Computed values

compound & symmetry & functional & remark & result & expt. \\
\hline
Y3RuO6 & R-3 & r²SCAN & without scattering by spins & lattice thermal conductivity along the a axis at 300 K from the Boltzmann transport equation with r2SCAN 8.31 W m-1 K-1; κ$_{lat}$,b (300 K, BTE, r2SCAN) 8.31 W m-1 K-1; lattice thermal conductivity along the c axis at 300 K (BTE, r2SCAN) 6.19 W m-1 K-1; mean κ$_{lat}$ at 300 K with no phonon–isotope scattering (r2SCAN phonon BTE) 7.63 W m-1 K-1; phonon thermal conductivity κ$_{ph}$ in the direction where it is highest, from the Boltzmann equation with r2SCAN at 300 K 8.31 W m-1 K-1 & - \\
huanzalaite (MgWO$_{4}$) & - & r²SCAN & - & lattice thermal conductivity along the a axis at 300 K from the Boltzmann transport equation with r2SCAN 6.89 W m-1 K-1; κ$_{lat}$,b (300 K, BTE, r2SCAN) 5.27 W m-1 K-1; lattice thermal conductivity along the c axis at 300 K (BTE, r2SCAN) 10.17 W m-1 K-1; phonon MFP at 50% of cumulative κ$_{L}$ at 300 K from the Boltzmann transport equation with r2SCAN 29.9 nm; mean κ$_{lat}$ at 300 K with no phonon–isotope scattering (r2SCAN phonon BTE) 7.52 W m-1 K-1; fractional four-phonon contribution to the inverse lifetime of heat-carrying phonons at 300 K from Boltzmann transport theory at the r2SCAN level 4.6 % & - \\
2H-WSe$_{2}$ & - & r2SCAN+rVV10 & - & lattice thermal conductivity along the a axis at 300 K from the Boltzmann transport equation with r2SCAN 57.50 W m-1 K-1; κ$_{lat}$,b (300 K, BTE, r2SCAN) 57.50 W m-1 K-1; lattice thermal conductivity along the c axis at 300 K (BTE, r2SCAN) 2.72 W m-1 K-1; phonon MFP at 50% of cumulative κ$_{L}$ at 300 K from the Boltzmann transport equation with r2SCAN 151.0 nm; mean κ$_{lat}$ at 300 K with no phonon–isotope scattering (r2SCAN phonon BTE) 42.24 W m-1 K-1; fractional four-phonon contribution to the inverse lifetime of heat-carrying phonons at 300 K from Boltzmann transport theory at the r2SCAN level 2.2 % & thermal conductivity = 40 W/(m K) (in the basal plane, 295 K, time-domain thermoreflectance), thermal conductivity = 2.2 W/(m K) (along c, 295 K, time-domain thermoreflectance) \\
Ga$_{4}$GeSb$_{2}$Se & I-42m & r2SCAN+rVV10 & - & lattice thermal conductivity along the a axis at 300 K from the Boltzmann transport equation with r2SCAN 10.28 W m-1 K-1; κ$_{lat}$,b (300 K, BTE, r2SCAN) 10.28 W m-1 K-1; lattice thermal conductivity along the c axis at 300 K (BTE, r2SCAN) 9.36 W m-1 K-1; phonon MFP at 50% of cumulative κ$_{L}$ at 300 K from the Boltzmann transport equation with r2SCAN 99.8 nm; mean κ$_{lat}$ at 300 K with no phonon–isotope scattering (r2SCAN phonon BTE) 10.15 W m-1 K-1; fractional four-phonon contribution to the inverse lifetime of heat-carrying phonons at 300 K from Boltzmann transport theory at the r2SCAN level 10.7 % & - \\
OsTe2 & Pnnm & r²SCAN & - & lattice thermal conductivity along the a axis at 300 K from the Boltzmann transport equation with r2SCAN 26.63 W m-1 K-1; κ$_{lat}$,b (300 K, BTE, r2SCAN) 24.49 W m-1 K-1; lattice thermal conductivity along the c axis at 300 K (BTE, r2SCAN) 38.82 W m-1 K-1; phonon MFP at 50% of cumulative κ$_{L}$ at 300 K from the Boltzmann transport equation with r2SCAN 85.4 nm; mean κ$_{lat}$ at 300 K with no phonon–isotope scattering (r2SCAN phonon BTE) 33.63 W m-1 K-1; fractional four-phonon contribution to the inverse lifetime of heat-carrying phonons at 300 K from Boltzmann transport theory at the r2SCAN level 5.0 % & - \\
ZnSO$_{3}$ & Pnma & r²SCAN & - & lattice thermal conductivity along the a axis at 300 K from the Boltzmann transport equation with r2SCAN 1.74 W m-1 K-1; κ$_{lat}$,b (300 K, BTE, r2SCAN) 1.95 W m-1 K-1; lattice thermal conductivity along the c axis at 300 K (BTE, r2SCAN) 1.64 W m-1 K-1; phonon MFP at 50% of cumulative κ$_{L}$ at 300 K from the Boltzmann transport equation with r2SCAN 6.9 nm; mean κ$_{lat}$ at 300 K with no phonon–isotope scattering (r2SCAN phonon BTE) 1.79 W m-1 K-1; fractional four-phonon contribution to the inverse lifetime of heat-carrying phonons at 300 K from Boltzmann transport theory at the r2SCAN level 13.9 % & - \\
scheelite-type SrCrO$_{4}$ & - & r²SCAN & - & lattice thermal conductivity along the a axis at 300 K from the Boltzmann transport equation with r2SCAN 2.92 W m-1 K-1; κ$_{lat}$,b (300 K, BTE, r2SCAN) 2.92 W m-1 K-1; lattice thermal conductivity along the c axis at 300 K (BTE, r2SCAN) 2.13 W m-1 K-1; phonon MFP at 50% of cumulative κ$_{L}$ at 300 K from the Boltzmann transport equation with r2SCAN 7.5 nm; mean κ$_{lat}$ at 300 K with no phonon–isotope scattering (r2SCAN phonon BTE) 2.67 W m-1 K-1; fractional four-phonon contribution to the inverse lifetime of heat-carrying phonons at 300 K from Boltzmann transport theory at the r2SCAN level 13.6 % & - \\
double perovskite Ba$_{2}$InSbO$_{6}$ & - & r²SCAN & - & lattice thermal conductivity along the a axis at 300 K from the Boltzmann transport equation with r2SCAN 5.27 W m-1 K-1; κ$_{lat}$,b (300 K, BTE, r2SCAN) 5.27 W m-1 K-1; lattice thermal conductivity along the c axis at 300 K (BTE, r2SCAN) 5.27 W m-1 K-1; phonon MFP at 50% of cumulative κ$_{L}$ at 300 K from the Boltzmann transport equation with r2SCAN 9.9 nm; mean κ$_{lat}$ at 300 K with no phonon–isotope scattering (r2SCAN phonon BTE) 5.28 W m-1 K-1; fractional four-phonon contribution to the inverse lifetime of heat-carrying phonons at 300 K from Boltzmann transport theory at the r2SCAN level 19.0 % & - \\
Cd$_{4}$ZnTe$_{5}$ & R3m & r²SCAN & - & lattice thermal conductivity along the a axis at 300 K from the Boltzmann transport equation with r2SCAN 3.88 W m-1 K-1; κ$_{lat}$,b (300 K, BTE, r2SCAN) 3.88 W m-1 K-1; lattice thermal conductivity along the c axis at 300 K (BTE, r2SCAN) 3.63 W m-1 K-1; phonon MFP at 50% of cumulative κ$_{L}$ at 300 K from the Boltzmann transport equation with r2SCAN 100.6 nm; mean κ$_{lat}$ at 300 K with no phonon–isotope scattering (r2SCAN phonon BTE) 3.85 W m-1 K-1; fractional four-phonon contribution to the inverse lifetime of heat-carrying phonons at 300 K from Boltzmann transport theory at the r2SCAN level 24.8 % & - \\
AlSbO4 & P21/c & r²SCAN & - & lattice thermal conductivity along the a axis at 300 K from the Boltzmann transport equation with r2SCAN 30.51 W m-1 K-1; κ$_{lat}$,b (300 K, BTE, r2SCAN) 20.02 W m-1 K-1; lattice thermal conductivity along the c axis at 300 K (BTE, r2SCAN) 28.28 W m-1 K-1; phonon MFP at 50% of cumulative κ$_{L}$ at 300 K from the Boltzmann transport equation with r2SCAN 56.6 nm; mean κ$_{lat}$ at 300 K with no phonon–isotope scattering (r2SCAN phonon BTE) 24.53 W m-1 K-1; fractional four-phonon contribution to the inverse lifetime of heat-carrying phonons at 300 K from Boltzmann transport theory at the r2SCAN level 2.7 % & - \\
ScInTe$_{2}$ & R-3m & r²SCAN & without scattering by electrons & lattice thermal conductivity along the a axis at 300 K from the Boltzmann transport equation with r2SCAN 1.14 W m-1 K-1; κ$_{lat}$,b (300 K, BTE, r2SCAN) 1.14 W m-1 K-1; lattice thermal conductivity along the c axis at 300 K (BTE, r2SCAN) 0.63 W m-1 K-1; mean κ$_{lat}$ at 300 K with no phonon–isotope scattering (r2SCAN phonon BTE) 0.97 W m-1 K-1; phonon thermal conductivity κ$_{ph}$ in the direction where it is highest, from the Boltzmann equation with r2SCAN at 300 K 1.14 W m-1 K-1 & - \\
Ga$_{2}$Al$_{4}$O$_{9}$ & P-3c1 & r²SCAN & - & lattice thermal conductivity along the a axis at 300 K from the Boltzmann transport equation with r2SCAN 14.56 W m-1 K-1; κ$_{lat}$,b (300 K, BTE, r2SCAN) 14.56 W m-1 K-1; lattice thermal conductivity along the c axis at 300 K (BTE, r2SCAN) 17.66 W m-1 K-1; phonon MFP at 50% of cumulative κ$_{L}$ at 300 K from the Boltzmann transport equation with r2SCAN 82.2 nm; mean κ$_{lat}$ at 300 K with no phonon–isotope scattering (r2SCAN phonon BTE) 15.79 W m-1 K-1; fractional four-phonon contribution to the inverse lifetime of heat-carrying phonons at 300 K from Boltzmann transport theory at the r2SCAN level 3.1 % & - \\
Ga$_{2}$SiS & I-42d & r²SCAN & - & lattice thermal conductivity along the a axis at 300 K from the Boltzmann transport equation with r2SCAN 12.95 W m-1 K-1; κ$_{lat}$,b (300 K, BTE, r2SCAN) 12.95 W m-1 K-1; lattice thermal conductivity along the c axis at 300 K (BTE, r2SCAN) 13.41 W m-1 K-1; phonon MFP at 50% of cumulative κ$_{L}$ at 300 K from the Boltzmann transport equation with r2SCAN 180.1 nm; mean κ$_{lat}$ at 300 K with no phonon–isotope scattering (r2SCAN phonon BTE) 13.29 W m-1 K-1; fractional four-phonon contribution to the inverse lifetime of heat-carrying phonons at 300 K from Boltzmann transport theory at the r2SCAN level 9.0 % & - \\
RbLiZnO$_{2}$ & I-4m2 & r2SCAN+rVV10 & - & lattice thermal conductivity along the a axis at 300 K from the Boltzmann transport equation with r2SCAN 5.72 W m-1 K-1; κ$_{lat}$,b (300 K, BTE, r2SCAN) 5.72 W m-1 K-1; lattice thermal conductivity along the c axis at 300 K (BTE, r2SCAN) 1.90 W m-1 K-1; phonon MFP at 50% of cumulative κ$_{L}$ at 300 K from the Boltzmann transport equation with r2SCAN 8.5 nm; mean κ$_{lat}$ at 300 K with no phonon–isotope scattering (r2SCAN phonon BTE) 4.52 W m-1 K-1; fractional four-phonon contribution to the inverse lifetime of heat-carrying phonons at 300 K from Boltzmann transport theory at the r2SCAN level 17.1 % & - \\
diopside (CaMgSi2O6) & C2/c & r²SCAN & - & lattice thermal conductivity along the a axis at 300 K from the Boltzmann transport equation with r2SCAN 6.80 W m-1 K-1; κ$_{lat}$,b (300 K, BTE, r2SCAN) 6.01 W m-1 K-1; lattice thermal conductivity along the c axis at 300 K (BTE, r2SCAN) 10.44 W m-1 K-1; phonon MFP at 50% of cumulative κ$_{L}$ at 300 K from the Boltzmann transport equation with r2SCAN 23.2 nm; mean κ$_{lat}$ at 300 K with no phonon–isotope scattering (r2SCAN phonon BTE) 7.90 W m-1 K-1; fractional four-phonon contribution to the inverse lifetime of heat-carrying phonons at 300 K from Boltzmann transport theory at the r2SCAN level 6.9 % & thermal conductivity = 5.02 W/(m K) (diopside, polycrystal, 298 K), thermal conductivity = 4.933 W/(m K) (diopside) \\
HfGeO$_{4}$ & I4$_{1}$/a & r²SCAN & - & lattice thermal conductivity along the a axis at 300 K from the Boltzmann transport equation with r2SCAN 13.83 W m-1 K-1; κ$_{lat}$,b (300 K, BTE, r2SCAN) 13.83 W m-1 K-1; lattice thermal conductivity along the c axis at 300 K (BTE, r2SCAN) 9.72 W m-1 K-1; phonon MFP at 50% of cumulative κ$_{L}$ at 300 K from the Boltzmann transport equation with r2SCAN 57.1 nm; mean κ$_{lat}$ at 300 K with no phonon–isotope scattering (r2SCAN phonon BTE) 12.59 W m-1 K-1; fractional four-phonon contribution to the inverse lifetime of heat-carrying phonons at 300 K from Boltzmann transport theory at the r2SCAN level 1.9 % & - \\
Tl$_{3}$AsO$_{4}$ & P6$_{3}$ & r2SCAN+rVV10 & - & lattice thermal conductivity along the a axis at 300 K from the Boltzmann transport equation with r2SCAN 0.61 W m-1 K-1; κ$_{lat}$,b (300 K, BTE, r2SCAN) 0.61 W m-1 K-1; lattice thermal conductivity along the c axis at 300 K (BTE, r2SCAN) 1.30 W m-1 K-1; phonon MFP at 50% of cumulative κ$_{L}$ at 300 K from the Boltzmann transport equation with r2SCAN 16.1 nm; mean κ$_{lat}$ at 300 K with no phonon–isotope scattering (r2SCAN phonon BTE) 0.84 W m-1 K-1; fractional four-phonon contribution to the inverse lifetime of heat-carrying phonons at 300 K from Boltzmann transport theory at the r2SCAN level 18.7 % & - \\
zinc blende GaSb & F-43m & r2SCAN+rVV10 & - & lattice thermal conductivity along the a axis at 300 K from the Boltzmann transport equation with r2SCAN 37.55 W m-1 K-1; κ$_{lat}$,b (300 K, BTE, r2SCAN) 37.55 W m-1 K-1; lattice thermal conductivity along the c axis at 300 K (BTE, r2SCAN) 37.55 W m-1 K-1; phonon MFP at 50% of cumulative κ$_{L}$ at 300 K from the Boltzmann transport equation with r2SCAN 459.2 nm; mean κ$_{lat}$ at 300 K with no phonon–isotope scattering (r2SCAN phonon BTE) 38.49 W m-1 K-1; fractional four-phonon contribution to the inverse lifetime of heat-carrying phonons at 300 K from Boltzmann transport theory at the r2SCAN level 22.3 % & thermal conductivity = 0.35 W/(cm K), or 35 W/(m K) (cubic, 298 K), thermal conductivity = 36 W/(m K) (300 K, handbook value) \\
MgHgS$_{2}$ & P-4m2 & r2SCAN+rVV10 & - & lattice thermal conductivity along the a axis at 300 K from the Boltzmann transport equation with r2SCAN 2.77 W m-1 K-1; κ$_{lat}$,b (300 K, BTE, r2SCAN) 2.77 W m-1 K-1; lattice thermal conductivity along the c axis at 300 K (BTE, r2SCAN) 1.18 W m-1 K-1; phonon MFP at 50% of cumulative κ$_{L}$ at 300 K from the Boltzmann transport equation with r2SCAN 8.2 nm; mean κ$_{lat}$ at 300 K with no phonon–isotope scattering (r2SCAN phonon BTE) 2.27 W m-1 K-1; fractional four-phonon contribution to the inverse lifetime of heat-carrying phonons at 300 K from Boltzmann transport theory at the r2SCAN level 33.1 % & - \\
KInTe$_{2}$ & I4/mcm & r2SCAN+rVV10 & - & lattice thermal conductivity along the a axis at 300 K from the Boltzmann transport equation with r2SCAN 1.10 W m-1 K-1; κ$_{lat}$,b (300 K, BTE, r2SCAN) 1.10 W m-1 K-1; lattice thermal conductivity along the c axis at 300 K (BTE, r2SCAN) 3.10 W m-1 K-1; phonon MFP at 50% of cumulative κ$_{L}$ at 300 K from the Boltzmann transport equation with r2SCAN 22.5 nm; mean κ$_{lat}$ at 300 K with no phonon–isotope scattering (r2SCAN phonon BTE) 1.78 W m-1 K-1; fractional four-phonon contribution to the inverse lifetime of heat-carrying phonons at 300 K from Boltzmann transport theory at the r2SCAN level 13.0 % & - \\
PoSe$_{2}$ & C2/m & r2SCAN+rVV10 & - & lattice thermal conductivity along the a axis at 300 K from the Boltzmann transport equation with r2SCAN 1.06 W m-1 K-1; κ$_{lat}$,b (300 K, BTE, r2SCAN) 3.65 W m-1 K-1; lattice thermal conductivity along the c axis at 300 K (BTE, r2SCAN) 3.48 W m-1 K-1; phonon MFP at 50% of cumulative κ$_{L}$ at 300 K from the Boltzmann transport equation with r2SCAN 16.4 nm; mean κ$_{lat}$ at 300 K with no phonon–isotope scattering (r2SCAN phonon BTE) 2.75 W m-1 K-1; fractional four-phonon contribution to the inverse lifetime of heat-carrying phonons at 300 K from Boltzmann transport theory at the r2SCAN level 10.4 % & - \\
MgZn2Se3 & Cc & r2SCAN+rVV10 & - & lattice thermal conductivity along the a axis at 300 K from the Boltzmann transport equation with r2SCAN 12.05 W m-1 K-1; κ$_{lat}$,b (300 K, BTE, r2SCAN) 10.80 W m-1 K-1; lattice thermal conductivity along the c axis at 300 K (BTE, r2SCAN) 11.89 W m-1 K-1; phonon MFP at 50% of cumulative κ$_{L}$ at 300 K from the Boltzmann transport equation with r2SCAN 167.1 nm; mean κ$_{lat}$ at 300 K with no phonon–isotope scattering (r2SCAN phonon BTE) 11.90 W m-1 K-1; fractional four-phonon contribution to the inverse lifetime of heat-carrying phonons at 300 K from Boltzmann transport theory at the r2SCAN level 14.4 % & MgZn2Se3 (alloy, P63mc): thermal conductivity = 2.287 W/(m K) (295 K, photopyroelectric calorimetry) \\
Ag$_{2}$MgGeSe$_{4}$ & I-4 & r²SCAN & - & lattice thermal conductivity along the a axis at 300 K from the Boltzmann transport equation with r2SCAN 0.53 W m-1 K-1; κ$_{lat}$,b (300 K, BTE, r2SCAN) 0.53 W m-1 K-1; lattice thermal conductivity along the c axis at 300 K (BTE, r2SCAN) 0.45 W m-1 K-1; phonon MFP at 50% of cumulative κ$_{L}$ at 300 K from the Boltzmann transport equation with r2SCAN 5.4 nm; mean κ$_{lat}$ at 300 K with no phonon–isotope scattering (r2SCAN phonon BTE) 0.51 W m-1 K-1; fractional four-phonon contribution to the inverse lifetime of heat-carrying phonons at 300 K from Boltzmann transport theory at the r2SCAN level 34.4 % & - \\
Ba$_{3}$In$_{2}$P$_{4}$ & C2/c & r²SCAN & - & lattice thermal conductivity along the a axis at 300 K from the Boltzmann transport equation with r2SCAN 1.44 W m-1 K-1; κ$_{lat}$,b (300 K, BTE, r2SCAN) 1.43 W m-1 K-1; lattice thermal conductivity along the c axis at 300 K (BTE, r2SCAN) 1.24 W m-1 K-1; phonon MFP at 50% of cumulative κ$_{L}$ at 300 K from the Boltzmann transport equation with r2SCAN 44.7 nm; mean κ$_{lat}$ at 300 K with no phonon–isotope scattering (r2SCAN phonon BTE) 1.37 W m-1 K-1; fractional four-phonon contribution to the inverse lifetime of heat-carrying phonons at 300 K from Boltzmann transport theory at the r2SCAN level 11.6 % & - \\